We ran r²SCAN on SrB2S4 (R-3, No. 148) and found that its field gradient Vzz (B) is 2.51 ×10²¹ V/m², its field gradient's asymmetry (B) is 0.25, its quadrupole coupling size (B) is 2.46 MHz and its highest NQR line (B) is 1.24 MHz.
We ran r2SCAN+rVV10 on ScF3(100) (Pm-3m) covered by Pt(100) (Fm-3m) (remark: this method failed a lab check: work of separation) and found that its work of separation is 0.434 J/m².
We ran r2SCAN+rVV10 on LaFeO3(100) (Pnma) covered by CaF2(110) (Fm-3m) and found that its work of separation is 1.15 J/m², its shortest distance across is 2.23 Å and its interface dipole is -0.878 eV.
When Nb2Mn2FeAl (Cmcm, No. 63) is calculated with r²SCAN, the bulk modulus is 139 GPa.
We ran r²SCAN on testibiopalladite (PdSbTe) and found that its volume is 24.1 Å³/atom. In experiments on it, the volume is 23.27 Å³/atom (diffraction).
We ran r2SCAN shifted to the HSE06 gap on CuInZrSe3 (P2_1/m, No. 11) and found that its refractive index at 589 nm (at 4° from a) is 3.58, its refractive index at 589 nm (along b) is 3.91 and its refractive index at 589 nm (nearly perpendicular to the ab plane) is 4.07.
We ran r²SCAN on Nd5Cu5O13 (P2/m, No. 10) and found that its bulk modulus is 164 GPa.
When Si2CN4(100) (Aea2) covered by Ir3Ge7(110) (Im-3m) is calculated with r2SCAN+rVV10 (remark: this method failed a lab check: work of separation), the work of separation is 1.26 J/m².
We ran r2SCAN with HSE06 band edges on Fe_Y in Y2SiO5 (P2_1/c, No. 14) (4e (0.03, 0.13, 0.23)) and found that its transition level above valence band (0/-1) is 3.41 eV, its transition level below conduction band (0/-1) is 3.11 eV, its transition level above valence band (-1/-2) is 5.52 eV, its transition level below conduction band (-1/-2) is 1.00 eV and its transition level above valence band (-2/-3) is 6.42 eV.
We ran r²SCAN on CaCuAl (Pbcm) and found that its plasma frequency is 3.58 eV, its rms Fermi velocity is 4.46 ×10⁵ m/s, its resistivity times mean free path is 19.2 ×10⁻¹⁶ Ω m², its lowest plasma frequency is 2.72 eV, its highest plasma frequency is 4.27 eV and its resistivity times mean free path along best axis is 14.1 ×10⁻¹⁶ Ω m².
We ran r²SCAN on the Ag2GeO3 (100) surface (Cmc2_1, No. 36) (terminated by AgO over GeO) and found that its outer atoms move out from slab middle (O) is 0.03 Å and its outer atoms move out from slab middle (Ag) is -0.10 Å.
We ran r2SCAN+D3(BJ) on SrCaRuH6 (F-43m, No. 216) and found that its electron effective mass is 0.70 m_e.